Computed values

WC run on ZrS₂Br₂, antimony atom occupying a sulfur lattice site (Sb(S)) (site 1 of 2) in a sheet, dopant: Sb, 25% (remark: doubtful) finished: ionization potential = 5.4 eV
HSE06 run on BaSrCrTaO6 (space group F-43m), at 6 GPa (remark: not the ground state) finished: min. optical phonon freq. at Γ (imag. as negative) = 80.66 1/cm
r2SCAN with HSE06 band edges run on ordered Ga₀.₈₇₅Al₀.₁₂₅P (space group F4̄3m), antisite phosphorus on the aluminum sublattice (P(Al)) finished: unpaired-electron count n_unp at a net charge of +2 = 0.00, unpaired-electron count n_unp at a net charge of +1 = 1, unpaired-electron count n_unp at a net charge of 0 = 0.00, unpaired-electron count n_unp at a net charge of -1 = 1
rVV10 run on FeNiTe (space group P-3m1), sheet, 2 layers finished: average nearest-neighbor distance = 2.509 Å, out-of-plane distance between the outermost atoms = 12.40 Å, average interlayer spacing = 7.779 Å
r2SCAN+U run on NiTi3Sb2(PO4)6 (space group R3) finished: principal component of the electric field gradient at the nickel site = 0.84 ×10²¹ V/m², EFG asymmetry (Ni) = 0.00, absolute value of eQV_zz/h at the nickel nucleus = 3.28 MHz, max. NQR freq. (Ni) = 1.64 MHz
r2SCAN run on Pt₅Al₃ (space group Cmmm) finished: compression modulus = 223 GPa
rVV10 run on C₆H₆N₂O₅ (space group P2₁/c), pressurized to 4 GPa finished: electron effective mass m* = 6.06 mₑ
r2SCAN+rVV10 run on P-3m1 Sb2Te(0001) on Pm-3m RbCaF3(100) finished: minimum interfacial distance = 3.41 Å, interface dipole barrier = 0.13 eV
r2SCAN run on HoPd₂Si₂ (space group I4/mmm) finished: electronic density of states at the Fermi level N(EF) = 0.42 per eV per atom
PBEsol+DMFT run on Cu2HgSnTe4 (space group I-42m), Co substituting for Hg, 1 in 4 finished: maximum PM-phase persistent d-shell moment = 2.867 μB, largest unscreened (instantaneous) d-shell local moment = 2.915 μB
LDA run on YAg₂Al₂ (space group P4/nmm), (110)-oriented surface, t_film = 8.5 Å (remark: doubtful: it includes the strain energy of another functional's geometry) finished: surface energy per unit area = 1.5 J m⁻²
r2SCAN run on MnRuRhZn (space group F4̄3m) finished: Mn 3d contribution to N(EF) in states per eV per Mn atom = 0.44, Ru 4d contribution to N(EF) in states per eV per Ru atom = 0.93, Rh 4d contribution to N(EF) in states per eV per Rh atom = 0.56, Zn 3d contribution to N(EF) in states per eV per Zn atom = 0.028
r2SCAN+U run on Cs2CoO3 (space group Cmce), (001) surface, ending in CsO over CsO and Co finished: local magnetic moment of the topmost O atoms = 0.51 μB, local magnetic moment of the topmost Co atoms = 2.83 μB
r2SCAN run on Mg₅Pd₆Ag₄Si₁₆ (space group F4̄3m), (511)-oriented surface finished: surface energy per unit area = 1.0 J m⁻²
optB86b-vdW run on MnCo (space group Pmma), pressurized to 8 GPa finished: min. optical phonon freq. at Γ (imag. as negative) = 158.4 1/cm
HSE06+D3 run on GaTeSiAs (space group P3m1), sheet, thickness 1 layer (remark: doubtful) finished: surface electron affinity = 3.9 eV
r2SCAN+rVV10 run on Sr₃In₂As₄ (space group Pnnm), at 600 kelvin finished: frequency below which phonons contribute 50% of κL in 100 nm grains = 47 1/cm, frequency below which phonons contribute 90% of κL in 100 nm grains = 123 1/cm
a learned potential, on slabs that it relaxed and DFT didn't run on Zr3PdGa3 (space group C2/m) finished: average surface energy of the equilibrium crystal shape from slabs relaxed with a machine-learned potential rather than DFT = 1.929 J m⁻², Wulff area fraction of the main facet family from slabs relaxed with a machine-learning potential but not with DFT = 19 %, flatness of the equilibrium crystal shape from slabs relaxed with a machine-learning potential rather than DFT = 1.04, equilibrium morphology elongation (slabs optimised with an ML potential, not with DFT) = 1.04, ECS sphericity from MLFF-relaxed slabs without DFT relaxation = 0.96
r2SCAN+rVV10 with HSE06 band edges run on titanium(0001) contact to single-layer platinum disulfide (remark: the sheet didn't stay whole; this method failed a lab check: a barrier's change between two contacts, against spectra) finished: φBn = 2.10 eV, φBp = 0.551 eV
r2SCAN run on CaCoP (space group C2/m) finished: nearest-neighbour Co–P distance = 2.12 Å, nearest-neighbour Ca–Co distance = 2.92 Å
r2SCAN with spin–orbit coupling run on Zn₃Mo₂O₉ (space group P2₁/m), electrons (remark: The electrons are so heavy that they may hop rather than move in bands, which the calculation assumes) finished: 900 K Seebeck coefficient when doped to 1e+18 carriers per cubic centimeter = -792 μV/K, 900 K Seebeck coefficient when doped to 1e+19 carriers per cubic centimeter = -594 μV/K, 900 K Seebeck coefficient when doped to 1e+20 carriers per cubic centimeter = -396 μV/K, 900 K Seebeck coefficient when doped to 1e+21 carriers per cubic centimeter = -200 μV/K
r2SCAN run on Sr₂Ni₃IrGe₄ (space group P4̄m2) finished: principal component of the electric field gradient at the strontium site = -0.64 ×10²¹ V/m², EFG asymmetry (Sr) = 0.03, absolute value of eQV_zz/h at the strontium nucleus = 4.72 MHz, max. NQR freq. (Sr) = 0.786 MHz
r2SCAN run on ZrAl3-type Pd₃In finished: ρ = 11.26 g cm⁻³, formation energy with respect to competing phases = -23 meV per atom, cohesive energy = 4.17 eV per atom, DOS at the Fermi level = 0.19 per eV per atom
r2SCAN run on SrPd(SeO₃)₂ (space group C2/c) finished: maximum phonon frequency = 862 1/cm, maximum longitudinal phonon frequency at the Gamma point = 862 1/cm, mean vibrational frequency = 340 1/cm, first-moment Debye temperature = 651 K, widest phononic band gap = 81 1/cm, zero-point energy (ZPE) = 63.1 meV per atom
HSE06 with spin–orbit coupling run on Ca4BiSbO (space group I4mm), electrons finished: 600 K Seebeck coefficient when doped to 1e+18 carriers per cubic centimeter = -438 μV/K, 600 K Seebeck coefficient when doped to 1e+19 carriers per cubic centimeter = -246 μV/K, 600 K Seebeck coefficient when doped to 1e+20 carriers per cubic centimeter = -100 μV/K
r2SCAN shifted to the HSE06 gap with spin–orbit coupling run on Pb₂SICl (space group P3m1) finished: calculated blueshift of the absorption onset from the bandgap = 0.59 eV, direct absorption onset at α = 10 μm⁻¹ = 2.76 eV, α at 589 nm (direct transitions only) = 0.63 per μm, maximum theoretical PV efficiency for a 0.5-micrometer-thick absorber (direct absorption only) = 13.4 %
r2SCAN run on AlN (space group Pbca) finished: mean atomic volume = 11 Å^3/atom; vs lab value: AlN (P63mc): volume = 10.43 Å³/atom (diffraction)
HSE06 run on GdAuCu₄ (space group F4̄3m), neutral interstitial carbon (Cᵢ), simulation box of 24 atoms finished: electronic DOS in a window of about ±0.4 eV centered on the Fermi energy = 0.306 states/eV per atom, spin polarization near the Fermi level = -8.52 %, total spin magnetic moment of the cell = 28.99 μB, highest spin magnetic moment among all atomic sites = 7.095 μB
r2SCAN run on KAl(CO3)2 (space group R-3) finished: calculated bandgap = 5.5 eV
r2SCAN+rVV10 run on MnPt3Se8 (space group R-3m), at 600 K finished: cubic anharmonic force as a percentage of the harmonic force at classical thermal displacements = 22, percentage share of four-phonon interactions in the scattering of heat-conducting phonons = 10, percentage contribution of tunneling to thermal conductivity = 1
r2SCAN run on CaCuGa₅ (space group P4/mmm) finished: Ca 3d contribution to N(EF) in states per eV per Ca atom = 0.28, Cu 3d contribution to N(EF) in states per eV per Cu atom = 0.14, Ga 4s contribution to N(EF) in states per eV per Ga atom = 0.091, Ga 4p contribution to N(EF) in states per eV per Ga atom = 0.30
BEEF-vdW run on Ce2O3 (space group P-3m1) finished: spin moment of cerium = 0.90 μB